Calculated properties

| Formula | Symmetry | Case | Method | Remark | Result | experiment |
|---|---|---|---|---|---|---|
| Cs2Sr2BiAs | P4mm | - | r2SCAN+rVV10 | - | energy separation ΔE to the next valence band 0.00 eV | - |
| RaTe3 | P-421m | temperature: 600, bands: hse06, carriers: holes, doping: 19 | strained cells' stresses (r2SCAN+rVV10) | - | longitudinal modulus M passed to AMSET 52 GPa | - |
| Y2Mg3In4 | No. 64 | - | DFT-r2SCAN | - | ⟨V_Bader⟩(Y) 19.8 Å^3; ⟨V_Bader⟩(Mg) 8.1 Å^3; ⟨V_Bader⟩(In) 39.2 Å^3 | - |
| hcp magnesium | - | - | DFT-r2SCAN | - | hyperbolic bandwidth 0.00 eV; average interband dielectric loss factor ε″ over the 800–2500 nm band 72 | - |
| Y5AlSe4 | No. 87 | - | DFT-r2SCAN | - | average interband dielectric loss factor ε″ over the 800–2500 nm band 13 | - |
| Rb2ZnSnTe4 | No. 121 | -1.5% [001] uniaxial strain | GLLB-SC | - | electron effective mass m* 0.35 m_e | - |
| CaLaCo4As4 | No. 123 | - | DFT-r2SCAN | - | mean atomic volume 16.8 A^3/atom | - |
| Tl2RhF5 | C2/c | - | DFT-r2SCAN | - | Rh–F nearest-neighbor distance 1.97 Å; Tl–F nearest-neighbor distance 2.64 Å | - |
| Zn2TeSe | No. 156 | Va_Se | r2SCAN+rVV10 with HSE06 band edges | - | ZPL (h⁺ capture at q = +1) 0.97 eV; structural relaxation energy after a defect of charge +1 captures a hole 0.97 eV; mean phonon energy Eph for capture of a hole by the +1 charge state 12 meV; lower bound to the Huang-Rhys S factor for hole capture at a centre in charge state +1 81.7; classical barrier for nonradiative hole capture in charge state +1 0.00 eV | - |
| Fe0.51B0.26Co0.23 metallic glass | - | - | DFT-r2SCAN | a learned potential made the glass | material density 7.51 g/cm³ | - |
| Rb2Sc2Sb2S | No. 139 | - | r2SCAN+rVV10 | - | plasma frequency ωp 1.33 eV; RMS Fermi velocity 3.25 ×10⁵ m/s; electrical resistivity times electron MFP 95.7 ×10⁻¹⁶ Ω m²; smallest principal plasma frequency 1.10 eV; max. plasma freq. 1.43 eV; ρ × λ (best axis) 89.7 ×10⁻¹⁶ Ω m² | - |
| Y3Pd2Au | No. 11 | - | DFT-r2SCAN | - | optical absorption per unit volume of a small spherical particle in water between 400 and 700 nm 24 μm²/μm³; optical absorption per unit volume of a small spherical particle in water between 700 and 1350 nm 6.7 μm²/μm³ | - |
| La4Au | No. 139 | - | DFT-r2SCAN | - | calculated energy gap 0.00 eV | - |
| HgGa2Se3 | No. 11 | - | r2SCAN+D4 | - | modulus of rigidity 7 GPa; Young's modulus 17 GPa | - |
| HfTiCoIr | No. 216 | - | DFT-r2SCAN | - | unscreened free-electron (Drude) plasma energy 3.52 eV; lowest plasmon excitation energy 15.21 eV; absorptance averaged over the solar spectrum in the opaque limit 49 %; luminous transmittance of a 10 nm thick film 25 %; average interband dielectric loss factor ε″ over the 800–2500 nm band 29 | - |
| CH3Cl | P21/c | - | rVV10 | doubtful | unit-cell edge length a 4.121 Å | - |
| trigonal ZrSe2(0001)/rhombohedral AlF3(10-11) interface | - | - | r2SCAN+rVV10 with HSE06 band edges | - | valence band lineup (ZrSe2 measured from AlF3) 7.95 eV; conduction band lineup (ZrSe2 measured from AlF3) -1.95 eV | - |
| TiCrIrGa | No. 216 | - | r2SCAN+SOC | - | orbital moment μL of Ti with magnetisation parallel to [1 −1 1] -0.004 μB | - |
| Ni8In7SnO24 | No. 146 | - | DFT-r2SCAN | - | D_calc 6.96 g/cm³; decomposition energy (negative if stable) 66 meV/atom; E_coh 4.55 eV per atom; D(EF) 0.12 per eV per atom | - |
| TaTiN2 | No. 26 | - | DFT-r2SCAN | - | D_calc 8.550 g/cm³; average nearest-neighbor distance 2.011 Å; unit-cell edge length a 3.217 Å; unit-cell parameter b 5.590 Å; lattice parameter c 5.548 Å; mean Ti-site bond distance (CN = 4) 2.023 Å | - |
| La2SnO2 | No. 139 | - | DFT-r2SCAN | - | ⟨V_Bader⟩(La) 21.6 Å^3; ⟨V_Bader⟩(Sn) 49.1 Å^3; ⟨V_Bader⟩(O) 13.7 Å^3 | - |
| FrOsF6 | No. 166 | biaxial ε∥ = -2%, (10-10) plane | r2SCANh | - | calculated energy gap 3.30 eV | - |
| Ti4CrIr3 | No. 123 | - | DFT-r2SCAN | - | TMF 503 K; Curie-Weiss temperature θCW 503 K; magnon energy bandwidth 376 meV | - |
| NbCoAl2 | No. 123 | - | DFT-r2SCAN | - | ε1 at 633 nm 2.9; imaginary part of the relative permittivity at 633 nm 17 | - |
| MnHfV2O6 | No. 1 | - | r2SCAN+U | - | magnetic moment 0.10 μ_B/atom | - |
| GdCuS2 | No. 14 | - | DFT-r2SCAN | - | formation energy per atom -1.59 eV per atom | - |
| Ta2Te3 | No. 11 | - | r2SCAN+rVV10 | - | mean atomic volume 26.3 A^3/atom | Ta2Te3 (C2/m): volume 25.83 Å³/atom (diffraction) |
| EuCuAs | No. 194 | - | DFT-r2SCAN | - | average Bader charge of Eu 1.37 e; average Bader charge of Cu -0.15 e; average Bader charge of As -1.21 e | - |
| Y4PS3 | No. 139 | - | DFT-r2SCAN | - | spectral position of the reflectivity minimum 490 nm; reflectivity at the dip wavelength 5 % | - |
| Y5SnTe4 | No. 87 | - | r2SCAN+rVV10 | - | plasma frequency ωp 4.21 eV; RMS Fermi velocity 6.67 ×10⁵ m/s; electrical resistivity times electron MFP 19.5 ×10⁻¹⁶ Ω m²; smallest principal plasma frequency 4.00 eV; max. plasma freq. 4.60 eV; ρ × λ (best axis) 16.6 ×10⁻¹⁶ Ω m² | - |
| LiGeTe2 | No. 10 | - | r2SCAN+rVV10 | - | modulus of rigidity 16 GPa; Young's modulus 41 GPa | - |
| Ba2MgSbAs | Cmc21 | - | DFT-r2SCAN | - | r2SCAN band gap without spin-orbit coupling 1.15 eV | - |